{"compound": "hcp Dy", "space_group": "P63/mmc", "lab value": "shear modulus = 25.4 GPa (hcp), Young's modulus = 63.2 GPa (hcp), Poisson's ratio = 0.243 (derived from other measured elastic data), C11 = 74.66 GPa (hexagonal, single crystal, 298 K), C12 = 25.3 GPa (single crystal, 300 K), C13 = 21.8 GPa (295 K, measured values compiled by Hearmon)", "method": "rev-vdW-DF2", "rigidity modulus μ of the isotropic aggregate [GPa]": 25.5, "polycrystalline Young's modulus E [GPa]": 63.7, "isotropic Poisson ratio ν": 0.250, "C11 [GPa]": 73.4, "C12 [GPa]": 22.0, "C13 [GPa]": 26.3}
{"compound": "Cr2GaC", "space_group": "P63/mmc", "method": "BEEF-vdW", "rigidity modulus μ of the isotropic aggregate [GPa]": 111, "polycrystalline Young's modulus E [GPa]": 269, "isotropic Poisson ratio ν": 0.210, "C11 [GPa]": 293, "C12 [GPa]": 67.8, "C13 [GPa]": 93.9}